Simulation summary

When an ultrathin sheet of WSSe (P-3m1) (2 layers thick) is calculated with PBE+D3(BJ), the cleavage energy is 0.62 J m⁻².
When SrIn2 (Imma) is calculated with r²SCAN, the density is 5.87 g/cc, the ΔE vs. competing phases is 24 meV per atom, the cohesive energy of the solid is 2.79 eV/atom and the total density of states (TDOS) at EF is 0.28 per eV per atom.
When PbMgSe2 (R-3m) (at the lattice parameters of PbCdSe2) is calculated with HSE06@PBE, the calculated energy band gap is 1.33 eV.
We ran GGA-PBE on KMg2In4 (Cmmm) and found that its V/N is 28.5 Å³/atom.
When TiNbN2 (P-6m2) is calculated with GGA-PBE, the enthalpy of formation is -1.27 eV/atom.
We ran MACE-MPA-0+D3(BJ) (machine-learned potential) on an ultrathin sheet of Ga2SeS (bilayer, 180° twist, S above a hollow site) and found that its bilayer E_bind per unit area is 0.293 J m⁻².
We ran r²SCAN on Mg2SnP2 (P-3m1) and found that its density is 3.47 g/cc and its cohesive energy of the solid is 3.12 eV/atom.
We ran r²SCAN on PbICl (Pnma) and found that its high-frequency dielectric constant is 6.62.
When NiTa4Se3 (Pmc2_1) is calculated with r²SCAN+rVV10, the enthalpy of formation is -0.46 eV/atom.
When Ca2BN2(N3) (C2/m) is calculated with r²SCAN, the high-frequency dielectric constant ε∞ (r2SCAN) is 3.23.
When cadmium metaarsenate (P-31m) is calculated with HSE, the calculated smallest valence-to-conduction band separation at the same k-point is 4.64 eV.
We ran G0W0@r²SCAN on Cs2(CN)(N3) (Pnma) and found that its calculated difference between the direct and fundamental G0W0 band gaps without excitonic effects is 0.00 eV.
We ran r²SCANh on mercuric sulfate (C2/c) and found that its V/N is 15.1 Å³/atom. Experiment gives HgSO4 (Pmn21) a volume of 12.65 Å³/atom (diffraction).
When potassium trichlorostannate (P2_12_12_1) is calculated with r²SCAN+rVV10, the enthalpy of formation is -1.67 eV/atom.
We ran r²SCAN on Ba3CuNbN4 (P4/nmm) (non-spin-polarized) and found that its V/N is 19.6 Å³/atom.
When CsTi2Bi2H (P4/mmm) is calculated with phonons alone in PBEsol, at 300 K, the electronic mean free path ℓ at room temperature is 8.0 nm.
We ran GGA-PBEsol on CsK3I4 (Pm-3m) and found that its electron band mass is 0.34 mₑ.
We ran GGA-PBEsol on BaMg2Sb2 (P-3m1) (-0.8% (0001) biaxial strain) and found that its elastic strain energy is 1.094 meV per atom and its average of the two in-plane principal stresses (tension taken as positive) is -0.684 GPa.
We ran PBEsol+DMFT at 600 K with a fixed double counting on Mn2Ge (I4/mmm) (double counting: fixed, kelvin: 600) and found that its magnetic-ion character at the poorer band edge in DMFT, set to 0 if gapless or if a wide band determines the gap is 0.0 %.
When an ultrathin sheet of MnFeP2O6 is calculated with GGA-PBEsol (remark: doubtful), the max. atomic spin moment ms is 4.121 μB.
We ran r²SCAN+rVV10 on TlScS2 (P6_3/mmc) and found that its compression modulus is 59 GPa.
We ran GGA-PBEsol on delafossite YCuO2 (R-3m) (remark: doubtful: it relaxed to a cell whose proportions differ from the given one's by over 8%) and found that its compression modulus is 129 GPa.
We ran r²SCAN+rVV10 on CaMg2Sb2 (P-3m1) and found that its magnetic moment is 0.00 Bohr magnetons per atom.
We ran r²SCAN+U+rVV10 on NaNiWCl6 (P222_1) and found that its density is 3.70 g/cc and its ΔE vs. competing phases is 79 meV per atom.